First-principles data

1. orthorhombic Li2BaGe (lithium barium germanide) (space group Pmmn): r²SCAN volumetric mass density 3.70 g/cm^3, decomposition energy ΔE_d (compound minus competing phases) -23 meV/atom, energy of cohesion 2.74 eV per atom, density of states at the Fermi level 0.08 per eV per atom
2. tetragonal Ga4AlP4As (space group I-4m2): r²SCAN (remark: without LO-TO splitting) top zone-centre optical mode 457 cm⁻¹
3. monoclinic hafnium dioxide (space group P2_1/c), defect pair of a substitutional F impurity at the O site and a substitutional C impurity at the O site (FO–CO): HSE06 (remark: C_O–F_O(+7) has rearranged away from the named sites; C_O–F_O(+7) may not be converged) spin magnetic moment in the +7 charge state 0 Bohr magnetons
4. Mg3BN3 (space group P4/mmm): r²SCAN in-plane electron effective mass m*_ab 0.27 m0, electron mass parallel to the c-axis 0.55 m0
5. triclinic C14H8BrFe2NO6S2 (space group P-1): r²SCAN+rVV10 mean Bader atomic volume of nitrogen 10.9 Å³, mean Bader atomic volume of hydrogen 5.9 Å³, mean Bader atomic volume of iron 9.5 Å³, mean Bader atomic volume of carbon 10.0 Å³, mean Bader atomic volume of oxygen 19.7 Å³, mean Bader atomic volume of sulfur 23.5 Å³
6. tetragonal Hf-Au-Ag compound HfAuAg (110) surface (space group P4/mmm), 5.0-Å-thick slab: r²SCAN surface energy 1.23 J m-2
7. trigonal KYPuCl6 (potassium yttrium plutonium chloride) (space group P-31c): r²SCAN+rVV10 Y–Cl nearest-neighbor distance 2.65 Å, Pu–Cl nearest-neighbor distance 2.84 Å, K–Cl nearest-neighbor distance 3.09 Å
8. orthorhombic Tb2GeB2O8 (space group Pbcn), at 600 kelvin: r²SCAN phonon thermal conductivity along the a axis 3.7 W/mK, κ_ph ∥ b 3.8 W/mK, lattice thermal conductivity κ_l in the c direction 2.4 W/mK
9. orthorhombic Ti-Nb-Tl compound Ti2NbTl (100) surface (space group Cmcm): r²SCAN work function 3.40 eV
10. YScCr2B8 (space group P2/m): r²SCAN number of electrons in occupied 2p states per B atom 2.5, B 2p-band center vs. E_F (occupied states) -4.55 eV
11. orthorhombic Ta-Al compound TaAl (space group Cmmm): PBEsol (remark: without LO-TO splitting) top zone-centre optical mode 307 cm⁻¹
12. orthorhombic Cs-Rb-Au compound CsRb3Au4 (space group Pmm2): r²SCAN volumetric mass density 6.59 g/cm^3, decomposition energy ΔE_d (compound minus competing phases) 3 meV/atom, energy of cohesion 2.40 eV per atom
13. RhZn2Al6 (space group P-62m): r²SCAN number of electrons in occupied 4d states per Rh atom 8.5, Rh 4d-band center vs. E_F (occupied states) -3.64 eV, number of electrons in occupied 3d states per Zn atom 9.9, Zn 3d-band center vs. E_F (occupied states) -8.06 eV, number of electrons in occupied 3p states per Al atom 2.3, Al 3p-band center vs. E_F (occupied states) -4.36 eV
14. orthorhombic Nb-Mn-Ru compound Nb4MnRu (space group Amm2): r²SCAN-L DOS near E_F (about ±0.4 eV) 0.702 states/eV per atom
15. BiPS4 (space group Ibca): r²SCAN+D3 cell length a 11.045 Å, lattice parameter b 10.588 Å, unit-cell edge length c 19.532 Å; vs expt.: a = 10.601, b = 11.112, c = 19.661 Å (diffraction, on the paper's own axes)
16. cubic Sc6In2N (scandium indium nitride) (space group Fm-3m), neutral Kr interstitial (Kr(i)), supercell of 36 atoms: PBEsol DOS near E_F (about ±0.4 eV) 0.794 states/eV per atom
17. SnTc2F8 (space group C2/m): r²SCAN+rVV10 maximum sphere-projected spin moment 0.93 Bohr magnetons
18. monoclinic SrErF5 (strontium erbium fluoride) (space group C2/c): r²SCAN shifted to the HSE06 gap (remark: 4f levels left out) photon energy hν at the 1 per micron onset of direct absorption 9.72 eV, calculated onset–gap separation (E_onset − E_gap) 0.17 eV, photon energy hν at the 10 per micron onset of direct absorption 10.61 eV, direct-transition absorption coefficient α(589 nm) 0.00 per μm, η_max of an ideal 0.5 μm thick solar cell (direct transitions only) 0.0 %
19. monoclinic Ba-Ir-Zn-Ga compound Ba2Ir2Zn3Ga (space group Cm): r²SCAN unscreened intraband plasma energy 3.60 eV, smallest principal Drude plasma energy ħω_p 2.49 eV, lowest plasmon energy ħω_pl 11.16 eV, Q_LSP (−ε′/ε″) at 633 nm 0.39, percentage of solar radiation absorbed by an opaque slab 43 %, VLT (10 nm film) 33 %
20. Ta2Cr4Si5 (space group Ibam): r²SCAN mean Bader atomic volume of tantalum 13.9 Å³, mean Bader atomic volume of chromium 10.4 Å³, mean Bader atomic volume of silicon 14.7 Å³
21. rhombohedral sodium metagallate (NaGaO2) (space group R-3m): r²SCAN (remark: without LO-TO splitting) top zone-centre optical mode 580 cm⁻¹
22. cubic Cr4SiSe8 (space group F-43m): r²SCAN+SOC magnetocrystalline anisotropy K -0.019 MJ/m³, magnetic anisotropy energy (MAE) -0.0083 meV per magnetic atom
23. orthorhombic Ti-Ir-Zn compound TiIrZn (space group Cmcm): r²SCAN (ρλ)_max (worst transport axis) 28.2 ×10⁻¹⁶ Ω m²
24. monoclinic Tl2Ti2O7 (thallium titanium oxide) (space group C2/m): r²SCAN cell volume per atom 14.6 Å^3/atom
25. CdSn2O2Cl2 (space group C2/m): rev-vdW-DF2 hole effective mass (harmonic mean over directions) 1.429 m0
26. monoclinic Ag2HgSiSe3Te (space group Cm), biaxially strained by +1.5% in the (010) plane: vdW-DF3-opt1 DOS near E_F (about ±0.2 eV) 0.067 states/eV per atom
27. tetragonal Ta-Fe-Rh compound TaFe2Rh (space group I4/mmm): vdW-DF-cx+SOC DOS near E_F (about ±0.2 eV) 1.041 states/eV per atom, maximum site-projected spin moment 2.147 Bohr magnetons, maximum on-site orbital magnetic moment (absolute value) 0.055 Bohr magnetons
28. monoclinic MgAu2F8 (magnesium gold fluoride) (space group P2_1/c), missing F atom (VF), 4e site at (0.43, 0.7, 0.28), most favorable growth conditions for the defect: r²SCAN with HSE06 band edges formation energy in the +1 charge state with the Fermi level at the valence band maximum -0.36 eV, formation energy in the 0 charge state with the Fermi level at the valence band maximum 1.05 eV, formation energy in the -1 charge state with the Fermi level at the valence band maximum 4.75 eV
29. tetragonal Cs4HfS4 (cesium hafnium sulfide) (space group I-42m): r²SCAN+SOC SOC-induced valence-band spin splitting 7 meV, CB spin splitting 5 meV, SOC-induced spin-splitting parameter α (conduction band) 0.12 eV Å
30. Ti4Mo3 (space group Cm), -1% biaxial strain in the (010) plane: HSE12 DOS near E_F (about ±0.2 eV) 0.674 states/eV per atom
31. ZnGa2Se3S (space group P1): r²SCAN bulk elastic modulus 46 GPa
32. cubic Ca-Pd-Cu compound CaPdCu4 (space group F-43m): r²SCAN elastic constant C11 168 GPa, elastic constant C12 85.9 GPa, elastic constant C44 50.2 GPa